Formula  Symmetry  Case  Theory  Remark  Total magnetic moment per atom [μB/atom]  lab value
Pt₆NdB₂  P6/mmm  -  r2SCAN+rVV10  4f moments left out  0.00  -
C₁₂N₂Br₂F₈  C2/c  -  r2SCAN+rVV10  -  0.00  -
CrNaTe₂  P3̄m1  -  r2SCAN  -  0.00  saturation moment per atom = 0.65 μB (single crystal, in a saturating field, 2 K, SQUID magnetometry)
SnZnP₂  Pmc2₁  -  HSE06  -  0.00  -
K2TiWN4  I-4  -  HSE06  -  0.00  -
Sr₄Sb₂O  I4mm  -  r2SCAN+rVV10  -  0.00  -
GdNaTe₂  R3̄m  -  r2SCAN+rVV10  -  0.00  -
GaNaH₄  P3₁21  -  r2SCAN  -  0.00  -
MoTaTiO₆  P3̄1m  -  r2SCAN+U  -  0.00  -
Mn₄K₂GeSe₃  Amm2  -  r2SCAN+rVV10  -  0.00  -
AlNaC₄  P4₂/nnm  -  r2SCAN  -  0.00  -
Ba2RuH5  I4mm  -  r2SCAN  -  0.10  -
Cr₂La₂N₃F₃  Pmc2₁  -  r2SCAN+rVV10  -  0.00  -
HgCuMgSc  F4̄3m  -  r2SCAN  -  0.00  -
ErSI  Pmmn  -  rev-vdW-DF2  4f moments left out  0.00  -
Ni₅I₂O₁₂  P1  -  r2SCAN+rVV10  -  0.32  -
ReZr₃Sc₃Te₂  P6̄2m  -  r2SCAN  the magnetic order is undecided  0.08  -
α-WO₃  P4/nmm  -  r2SCAN+D4  -  0.00  -
Nb₄ScC₅  I4/m  -  r2SCAN  -  0.00  -
B2 GaCo  -  using the CoAl cell parameters  LDA  -  0.00  -
BiBO₃  R3  -  HSE06  -  0.00  -
Zr₃ScS₆  C2/m  -  r2SCAN  -  0.00  -
TaSiCl₈  C2/m  -  r2SCAN+rVV10  -  0.00  -
AlRuN₂  P4̄m2  -  LDA  -  0.12  -
Pt₃NdSi₂  Imma  -  PBEsol  4f moments left out  0.00  -
Ga₆Pt₃Gd  P6̄m2  -  r2SCAN  the magnetic order is undecided  0.72  -
Zn₃Cu₄  C2/m  -  r2SCAN  -  0.00  -
AuCs₆O₂I  P6̄m2  -  r2SCAN  -  0.00  -
TcTl₂I₆  Fm3̄m  -  r2SCAN+rVV10  -  0.00  -
Na₃PO₄  Cmcm  -  r2SCAN+rVV10  -  0.00  -
YAgAs  P4/nmm  -  r2SCAN  -  0.00  -
ZnFeF4  Cmmm  -  r2SCAN+U  -  0.00  -